Computed values

| Crystal | Space group | Case | Theory | Remark | Result | observed |
|---|---|---|---|---|---|---|
| rock-salt ZrN | Fm-3m | at 2.5 GPa | PBEsol | - | electronic density of states near the Fermi level (within about 0.2 eV) 0.321 states/eV per atom; Fermi velocity averaged over the Fermi surface 10.50 10⁵ m/s; Hill shear modulus 161.5 GPa; E_Hill 406.5 GPa; single-crystal elastic constant C11 608.1 GPa; single-crystal elastic constant C12 117.2 GPa | ZrN (Fm-3m) at ambient pressure: C12 = 88 GPa (295 K, neutron scattering); ZrN (fcc, Fm-3m) at ambient pressure: Young's modulus = 510 GPa; ZrN (rock salt, Fm-3m) at ambient pressure: shear modulus = 153 GPa (average shear modulus), C11 = 471 GPa |
| Ga2BAs2Sb | I-4m2 | - | r2SCAN | - | ρ_calc 5.468 g/cc; average nearest-neighbor distance 2.357 Å; unit cell dimension a 3.885 Å; c 16.97 Å; mean distance between the boron site and the 4 closest atoms 2.240 Å | - |
| CdF5Ni | #15 | - | r2SCAN+U | - | energy above the convex hull of competing phases 13 meV per atom | - |
| CdNa2S4Sn | #121 | (001) face, 6.6 Å slab | PBE | doubtful: it includes the strain energy of another functional's geometry | surface formation energy 0.55 J m-2 | - |
| 10^20.7 cm⁻³ Ta-doped MoSe2 from growth at 900 °C and anion share 0.8 | - | - | VASP (PBEsol) | in holes, at the solubility limit | log10 doping limit (cm⁻³) 20.95 | - |
| B3 OZn | - | +2% equibiaxial strain in (111) | PBE+D4+U | - | average volume per atom 11.2 Å³/atom | unstrained OZn (P63mc): volume = 11.80 Å³/atom (diffraction) |
| BiCl2S2Sb | #26 | - | r2SCAN | - | ρ_calc 4.77 g/cc; energy above the convex hull of competing phases 31 meV per atom; cohesive energy (E_coh) 2.90 eV/atom | - |
| Sc2BiSbSe4Te2 | Cm | sheet, 2 layers | PBE+D3(BJ) | - | energy of cleavage 0.71 J m-2 | - |
| LaRbS2 | #166 | - | DD-r2SCANH with spin-orbit coupling | - | calculated energy gap 4.26 eV | LaRbS2 (R-3m): band gap = 3.84 eV (doped, band edge in photoluminescence excitation) |
| Li2Tl2SiO4 | I-42m | - | HSE06 | - | calculated energy gap 3.54 eV | - |
| Cu2NbTi | #187 | - | PBEsol | - | ρ_0λ along c 11.13 10⁻¹⁶ Ω m² | - |
| MgPbSe2 | #166 | - | PBEsol | - | average volume per atom 24.3 Å³/atom | - |
| Li2MnTl | #225 | - | r2SCAN | - | calculated energy gap 0.00 eV | - |
| åkermanite-type FeO7Si2Sr2 | - | - | r2SCAN, at 300 K with vibrations | - | vibrationally corrected r²SCAN volume at 300 K 14.25 Å³/atom | - |
| ordered Al0.5Ga0.5F3 | #148 | - | PBE | - | average volume per atom 12.1 Å³/atom | - |
| Al3AsSb2 | #156 | -1.5% [0001] uniaxial strain | WC | - | m_h* (harmonic average over directions) 0.193 m_0 | - |
| Fe2OCl4·4H2O | #111 | double counting: following, kelvin: 600 | PBEsol+DMFT at 600 K | - | magnetic-ion contribution to the states at the poorer edge of the DMFT gap (0 if there is no gap or a wide band sets it) 47 % | - |
| CsSrAu4 | P6/mmm | - | r2SCAN | - | formation enthalpy -0.56 eV/atom | - |
| MoRu | #164 | using the RuIr cell parameters | LDA | - | calculated energy gap 0.00 eV | unstrained Mo0.5Ru0.5 (alloy): band gap = 0 eV (a metal, no gap) |
| MgB2O4 | C2/c | gap: HSE06, wavelength: 157, thickness: 500 | r2SCAN with independent particles and HSE06's gap, at long wavelengths | - | independent-particle refractive index in the long-wavelength limit 1.66; IPA birefringence Δn(0) in the static limit 0.025 | MgB2O4 (phase not stated): refractive index = 1.605 (at 589 nm, least principal value) |
| Re2B | I4/mcm | (112) surface | PBE | - | surface formation energy 3.01 J m-2 | - |
| N3VZr2 | #164 | - | PBEsol | doubtful | lowest zone-centre optic mode frequency (negative when imaginary) 151.4 cm⁻¹ | - |
| RbBi2F7 | Cmmm | - | r2SCAN | - | ρ_calc 5.54 g/cc; cohesive energy (E_coh) 3.83 eV/atom | - |
| B4Mg | #62 | - | r2SCAN | - | ρ_calc 2.52 g/cc; cohesive energy (E_coh) 5.47 eV/atom | density = 2.495 g/cm³ (pycnometry) |